DFT results

GeS2 (#122) by HSE06 => volume per atom 24.6 A^3/atom [measured: volume = 22.88 Å³/atom (diffraction)]